Calculated properties

tetragonal zircon bismuth vanadate in I41/amd by optB86b-vdW => bulk modulus 120 GPa; vs expt.: BiVO4 (C2/c): bulk modulus = 150 GPa
Ti6CBi in R-3m by r2SCAN => bulk modulus 128 GPa
chalcopyrite ZnGeP2 in I-42d by rVV10, under hydrostatic pressure => bulk modulus 73 GPa; vs expt.: bulk modulus = 79 GPa (energy-dispersive x-ray diffraction in a diamond anvil cell)
TiPt5 in Cmmm by r2SCAN => bulk modulus 257 GPa
ScNi5B2 in Immm by r2SCAN => bulk modulus 213 GPa
Ag2SnAsSe4 in P1 by r2SCAN => bulk modulus 37 GPa
rhombohedral barium titanate by r2SCAN => bulk modulus 115 GPa; vs expt.: bulk modulus = 124 GPa (rhombohedral perovskite, 175 K, high-pressure neutron powder diffraction)
Y3GaO in Pm-3m by r2SCAN => bulk modulus 91 GPa
C4H16In2N2S7Sb2 in C2/c by r²SCAN+rVV10 => bulk modulus 16 GPa
Cu2FeO4 in Imma by r²SCAN+U => bulk modulus 175 GPa
Sr2CeS4 in Pbam by r²SCAN+rVV10 => bulk modulus 54 GPa
AgBSe2 in Pna21 by r2SCAN => bulk modulus 79 GPa
MgIn2Se2S2 in P1 by PET-MAD-S 1.6 (machine-learned potential) => bulk modulus 32 GPa
HfCoZn2 in Pmmn by r2SCAN => bulk modulus 128 GPa
K3TiF6 in P-1 by r²SCAN+U => bulk modulus 37 GPa
BeP2 in P21/c by r2SCAN => bulk modulus 87 GPa